Experimental results

[experimental] C12H16Cl4N2Pd (C2/m, 70 atoms per cell, 173 K, diffraction): cell volume = 820.3 Å³